Simulation summary

scheelite-type NaO4Re | DFT (PBEsol) | lowest optical phonon at the zone centre (negative if imaginary) 72.62 cm⁻¹ | mean linear thermal expansion coefficient at 300 K 41.88 10⁻⁶/K | mean Grüneisen parameter at 300 K 1.597 | heat capacity at constant pressure at 300 K 120.96 J/(mol K) | entropy at 298.15 K 154.38 J/(mol K) [expt.: heat capacity = 119 J/(mol K) (298.15 K, calorimetry), standard entropy = 151.5 J/(mol K) (298 K)]
tetragonal Sc4Hf3Os5 in P4/mmm | a learned potential, quasi-harmonic to first order, at constant pressure, on a structure that the potential relaxed and DFT didn't | heat capacity at constant pressure at 300 K by a learned potential 283 J/(mol K)
tetragonal zirconium nitride (ZrN) in P4/nmm | PBEsol, harmonic | ratio of the lowest phonon gap's upper edge to its lower (1 if there is no gap) by PBEsol 1 | zero-point energy by PBEsol 54.0 meV per atom | vibrational entropy at 298 K by PBEsol 46.0 J/(mol K) [expt.: ZrN (Fm-3m): standard entropy = 9.29 cal/(mol K) (298 K, S298 - S0, without zero-point entropy)]
cubic Tl3Pb in Pm-3m | PBEsol, quasi-harmonic to first order, at constant pressure | heat capacity at constant pressure at 300 K by PBEsol 106.4 J/(mol K)